First-principles data

As measured, unstrained Bi2Se3 (R-3m) has a volume of 28.38 Å³/atom (diffraction). According to rev-vdW-DF2, rhombohedral Bi2Se3 (R-3m) (-0.5% uniaxial strain along [11-20]) has a volume of 28.9 Å³/atom.